Calculated properties

Compound & Space group & System & Functional & Remark & Result & experiment \\
\hline
YScPt2Ga2 & P-3m1 & - & r2SCAN & - & mean Bader effective charge Q$_B$ of Y 1.81 e; mean Bader effective charge Q$_B$ of Sc 1.62 e; mean Bader effective charge Q$_B$ of Pt -1.78 e; mean Bader effective charge Q$_B$ of Ga 0.06 e & - \\
orthorhombic KRbSbF$_5$ & Cmcm & - & r2SCAN+rVV10 & - & ratio of bulk to shear moduli (K/G) 1.87; compressional wave velocity 3.47 km/s; v$_t$ 1.94 km/s; mean sound speed 2.16 km/s; Debye temp. 250 K; theoretical minimum κ$_L$ 0.62 W/mK & - \\
C8H7BrO3 & P21/c & - & r2SCAN+rVV10 & - & minimum H–O interatomic distance 0.99 angstrom; minimum C–H interatomic distance 1.08 angstrom; minimum C–O interatomic distance 1.23 angstrom; d$_{NN}$(C–C) 1.38 angstrom; minimum C–Br interatomic distance 1.89 angstrom & - \\
rhombohedral NbLi$_3$S$_3$Se & R3m & - & PET-OMat-S (machine-learned potential) & - & single-crystal elastic constant C44 10.67 GPa; polycrystalline Poisson's ratio ν (Hill average) 0.253; longitudinal wave speed c$_L$ in a polycrystal 3.054 km/s; polycrystalline shear wave velocity 1.757 km/s; elastic Debye temperature θ$_D$ 189.0 K & - \\
Ti2Au2C & R-3m & - & r2SCAN & - & minimum Ti–C interatomic distance 2.11 angstrom; minimum Ti–Au interatomic distance 2.80 angstrom & - \\
trigonal Ga$_2$CuNi$_3$Hf$_2$ & P3m1 & - & r2SCAN & metallic, and in good metals electrons carry most of the heat & ratio of bulk to shear moduli (K/G) 1.97; compressional wave velocity 5.12 km/s; v$_t$ 2.82 km/s; mean sound speed 3.14 km/s; Debye temp. 385 K; theoretical minimum κ$_L$ 1.0 W/mK & - \\
cubic TaTi$_7$C$_8$ & Fm$\bar{3}$m & calculated at 600 K & r2SCAN & - & median MFP of heat-carrying phonons 25 nm; median v$_g$ (heat carriers) 4.4 km/s; median lifetime of heat-carrying phonons 6.1 ps & - \\
orthorhombic AgUCsS$_3$ & Cmcm & - & PBEsol & - & magnetization M 0.33 μB/atom & - \\
huntite-type GdFe$_3$B$_4$O$_{12}$ & - & - & LAK & - & polycrystalline shear modulus G 58.2 GPa; polycrystalline elastic modulus E 157 GPa; isotropic Poisson's ratio 0.347; single-crystal elastic constant C11 317 GPa; single-crystal elastic constant C12 171 GPa; single-crystal elastic constant C13 103 GPa & - \\
rhombohedral PdNi$_3$O$_6$ & R3 & - & r2SCAN+U & - & conduction-band effective mass 1.70 m_0 & - \\
orthorhombic MnNa$_2$Te$_2$ & Ibam & - & r2SCAN+rVV10 & without LO-TO splitting & highest-frequency Γ mode without LO–TO splitting 213 1/cm & - \\
monoclinic FeZnGe$_2$O$_6$ & C2/c & - & r2SCAN+U & - & mean Bader atomic volume of zinc 9.1 Å^3; mean Bader atomic volume of iron 9.3 Å^3; mean Bader atomic volume of germanium 7.9 Å^3; mean Bader atomic volume of oxygen 13.2 Å^3 & - \\
monoclinic TlZnSO$_4$Cl & P2$_1$/c & - & r2SCAN & - & minimum S–O interatomic distance 1.45 angstrom; minimum Zn–O interatomic distance 1.94 angstrom; minimum Zn–Cl interatomic distance 2.19 angstrom; minimum Tl–O interatomic distance 2.86 angstrom & - \\
SnS2 & R-3m & - & HSE06+D3 & - & magnetization M 0.00 μB/atom & - \\
trigonal GeSb$_4$S$_4$ & P$\bar{3}$m1 & - & r2SCAN+rVV10 & - & bulk elastic modulus 33 GPa & - \\
hexagonal Co$_6$ScGe$_4$Si$_2$ & P6/mmm & - & HSE06 & doubtful: it includes the strain energy of another functional's geometry & formation energy -0.21 eV per atom & - \\
Au deposited on Ga$_2$AsSb (001) & - & - & r2SCAN with HSE06 band edges & this method failed a lab check: a barrier's change between two contacts on one III–V crystal; this method failed a lab check: a barrier's change between two nitrides or other such compounds on Si or Ge & Φ$_{Bn}$ 0.272 eV; Φ$_{Bp}$ 0.140 eV & - \\
monoclinic CrAgP$_2$S$_6$ & P2/c & - & r2SCAN+rVV10 & - & electron effective mass parallel to the layers 5.0 m_0; electron DOS mass m$_{de}$ 6.2 m_0; conduction band effective density of states N$_c$ at 300 K 3.8e+20 cm^-3; energy separation to the next conduction band of the same spin 0.00 eV; hole mass 2.0 m_0; in-plane hole effective mass 2.0 m_0 & - \\
monoclinic TaMnSrO$_5$ & C2/c & - & r2SCAN+U shifted to the HSE06 gap & - & RI (long-wavelength limit) 2.07; electronic contribution to the dielectric constant 4.27; RI at 589 nm 2.15; double refraction at long wavelengths 0.117; birefringence at 589 nm 0.148; ν$_d$ 14 & - \\
ζ-Fe2N-type W$_2$C & - & dilute substitutional Ti impurity at the W site (TiW) & r2SCAN & - & E$_{sol}$ at the solubility limit -0.25 eV; solute misfit volume -0.2 Å³ per solute atom & - \\
trigonal AgAuCl$_6$ & P312 & - & r2SCAN+D3(BJ) & - & calculated minimum vertical band gap 0.333 eV & - \\
orthorhombic Li$_2$CsF$_3$ & Cmcm & - & HSE06 & - & calculated lowest direct bandgap 8.80 eV; calculated SOC-corrected band gap 8.79 eV & - \\
orthorhombic RhRuNiCr & Pmmm & - & r2SCAN & - & product of resistivity and electron mean free path along the least favourable axis 9.74 ×10⁻¹⁶ Ω m²; degree of transport spin polarisation -25 % & - \\
orthorhombic ZnSr$_2$AsP & Cmc2$_1$ & calculated at 300 K & r2SCAN+rVV10 & - & 3rd-order/2nd-order force ratio in percent for thermal displacements with classical statistics 18; 4ph percentage of the scattering rate of heat-carrying modes 11; Wigner coherence term as a percentage of total κ$_L$ 9 & - \\
tetragonal Ru$_4$LaP$_4$ & P4/mmm & - & r2SCAN & - & reflectance at 450 nm 45 %; reflectance at 550 nm 48 %; reflectance at 633 nm 46 %; reflectance at 650 nm 46 % & - \\
orthorhombic Ni$_5$SrP$_2$ & Immm & - & r2SCAN & - & mean Bader effective charge Q$_B$ of Sr 1.34 e; mean Bader effective charge Q$_B$ of Ni -0.02 e; mean Bader effective charge Q$_B$ of P -0.61 e & - \\
rhombohedral As$_2$Se$_3$ & R$\bar{3}$m & - & r2SCAN+rVV10 & - & average volume per atom 23.1 A^3/atom & As2Se3 (P21/c): volume = 25.62 Å³/atom (diffraction) \\
rhombohedral GaYO$_3$ & R3c & - & RPA@r2SCAN & - & formation energy -2.99 eV per atom & - \\
rhombohedral BiY$_3$Na$_4$O$_8$ & R$\bar{3}$m & - & r2SCAN & - & distance to the convex hull 29 meV atom⁻¹; cohesive energy (E$_{coh}$) 5.24 eV per atom; ρ$_{calc}$ 5.13 g/cm³; formation energy per atom including spin-orbit coupling -2.601 eV per atom & - \\
β-V$_2$N & - & (11$\bar{2}$1) slab, outermost layer N, subsurface 3 V and, on the other side, outermost layer 3 V, subsurface 2 N & r2SCAN & - & avg. surface energy γ$_s$ 2.47 J/m²; isotropic part of the mean tensile surface stress 1.1 N/m & - \\
C6H8ClN3O5 & P-1 & - & r2SCAN+rVV10 & - & conduction-band effective mass 9.20 m_0 & - \\
rhombohedral AuCuO$_2$ & R$\bar{3}$m & - & r2SCAN & - & paramagnetic Curie–Weiss temperature 165 K & - \\